Simulation summary

* Cd3HgSe4 in R3m: PET-MAD-S 1.6 (machine-learned potential) volume per atom 29 Å³ per atom
* Ba2La3Se6 in C2/m, monoclinic: r²SCAN+rVV10 volume per atom 34 Å³ per atom
* CsCuTe3 in C2/c, monoclinic: r²SCAN+rVV10 volume per atom 35 Å³ per atom
* Hf2Ta2TeS3Se4 in Cm: rev-vdW-DF2 volume per atom 23 Å³ per atom
* Cd3BeSeTe3 in P3m1: r²SCAN0 volume per atom 30 Å³ per atom
* KNpCl5 in C2/c, monoclinic: r²SCAN+U volume per atom 35 Å³ per atom
* IrCo6Ni5 in Cmmm, orthorhombic, +4.5% uniaxial strain along [001]: DFT-PBEsol (remark: doubtful: it relaxed to a cell whose proportions differ from the given one's by over 8%) volume per atom 11 Å³ per atom
* RhCu6 in R-3m: GFN1-xTB (tight binding) volume per atom 14 Å³ per atom
* Cu4(SO4)Te in P21/c, monoclinic: r²SCAN+rVV10 volume per atom 13 Å³ per atom
* NaMnVCl6 in P-31c, trigonal: r²SCAN+U volume per atom 24 Å³ per atom
* Na2NiCoF6 in P21/c, monoclinic: r²SCAN+U volume per atom 12 Å³ per atom
* AgIn2 in Fm-3m, cubic: DFT-PBEsol volume per atom 24 Å³ per atom; vs experimental value: AgIn2 (I4/mcm): volume = 22.17 Å³/atom (diffraction)
* Lu2FeS4 in Fd-3m: DFT-r2SCAN volume per atom 22 Å³ per atom; vs experimental value: volume = 22.54 Å³/atom (diffraction)
* Mn2Co4AlSn in R-3m: DFT-HSE06 (remark: doubtful) volume per atom 14 Å³ per atom
* SiSn in Cm, monoclinic: DFT-PBEsol volume per atom 29 Å³ per atom
* Y5Sn3N8 in R-3m, rhombohedral: PET-MAD-S 1.6 (machine-learned potential) volume per atom 14 Å³ per atom
* Li4Tb3SbS8 in R-3m, rhombohedral: DFT-r2SCAN volume per atom 21 Å³ per atom
* BaSrAl2Ga2O8 in P-3, trigonal, +1% biaxial strain in the (0001) plane: DFT-r2SCAN volume per atom 14 Å³ per atom
* CoFe2Cu2 in P2/m, monoclinic: EAM (force field) volume per atom 12 Å³ per atom
* La3Rh2Sn7 in Cmmm: DFT-r2SCAN volume per atom 26 Å³ per atom
* ZnBr3 in C2, monoclinic: DFT-r2SCAN volume per atom 33 Å³ per atom
* Cs2KAgF6 in Fm-3m, cubic: HSEsol volume per atom 19 Å³ per atom; vs experimental value: volume = 19.31 Å³/atom (diffraction)
* CuIn0.75B0.25S2 in I-42d, tetragonal, random solid solution: DFT-r2SCAN volume per atom 19 Å³ per atom
* V5W4 in P-3m1, trigonal: DFT-HSE06 volume per atom 14 Å³ per atom
* MgAl2Se4 in P-42m, tetragonal: r²SCAN+rVV10 volume per atom 25 Å³ per atom
* V3Fe in Pm-3n, cubic, -1.5% biaxial strain in the (001) plane: AM05 volume per atom 12 Å³ per atom
* La2MnIrN4 in P21/c, monoclinic: DFT-r2SCAN volume per atom 14 Å³ per atom
* Sr6In2O in Fm-3m, cubic, +1% uniaxial strain along [111]: DFT-HSE06 volume per atom 34 Å³ per atom
* Ti2Pt2Ni2InAl in P-4m2, tetragonal, -0.5% uniaxial strain along [001]: SevenNet-0 (machine-learned potential) volume per atom 15 Å³ per atom
* Hf3TiN4 in Pmmm, orthorhombic: DFT-PBEsol volume per atom 11 Å³ per atom
* TiMoSi2C4 in P3m1, trigonal, at 8 GPa: PET-OMat-S (machine-learned potential) volume per atom 11 Å³ per atom
* CsHgTe in Immm, orthorhombic: r²SCAN+rVV10 volume per atom 40 Å³ per atom